Within DFT-HSE06, Cs3RbMn2Cl8 (P-3m1) is found to have a sizes of the largest moments within atomic spheres (Mn) of 4.29 μB. Within DFT-HSE06, MnSc2TiO6 (R3) is found to have a sizes of the largest moments within atomic spheres (Mn) of 4.13 μB. CuFe2O2(PO4)2 (P21/c) was studied in DFT-HSE06, where its sizes of the largest moments within atomic spheres (Fe) equals 3.81 μB and its sizes of the largest moments within atomic spheres (Cu) equals 0.16 μB. Within DFT-HSE06, FeScTeO6 (P42nm) is found to have a sizes of the largest moments within atomic spheres (Fe) of 4.09 μB. CsTi2Cl7 (cesium titanium chloride) (P2/c) was studied in DFT-HSE06, where its sizes of the largest moments within atomic spheres (Ti) equals 0.79 μB. Within DFT-HSE06, double perovskite La2CoIrO6 is found to have a sizes of the largest moments within atomic spheres (Co) of 2.62 μB, a sizes of the largest moments within atomic spheres (Ir) of 0.53 μB and a sizes of the largest moments within atomic spheres (O) of 0.12 μB. BaNiCo3O8 (barium nickel cobalt oxide) (R-3m) was studied in DFT-HSE06, where its sizes of the largest moments within atomic spheres (Ni) equals 1.60 μB, its sizes of the largest moments within atomic spheres (Co) equals 0.93 μB and its sizes of the largest moments within atomic spheres (O) equals 0.13 μB. Sr2Cu(BO3)2 (C2/m) was studied in DFT-HSE06, where its sizes of the largest moments within atomic spheres (Cu) equals 0.73 μB. Cu3O2(BO3) (P21/c) was studied in DFT-HSE06, where its sizes of the largest moments within atomic spheres (Cu) equals 0.78 μB and its sizes of the largest moments within atomic spheres (O) equals 0.20 μB. Sr(VO)2(PO4)2 (Fdd2) was studied in DFT-HSE06, where its sizes of the largest moments within atomic spheres (V) equals 0.74 μB and its sizes of the largest moments within atomic spheres (O) equals 0.12 μB. Experiment gives it an ordered moment of 0.9 μB (powder, for V, 1.8 K, saturation magnetization per V). Sm5Pt2O12 (samarium platinum oxide) (C2/m) was studied in DFT-HSE06 (remark: 4f moments left out), where its sizes of the largest moments within atomic spheres (Pt) equals 0.20 μB. RbNaIrBr6 (rubidium sodium iridium bromide) (P312) was studied in DFT-HSE06, where its sizes of the largest moments within atomic spheres (Ir) equals 0.63 μB.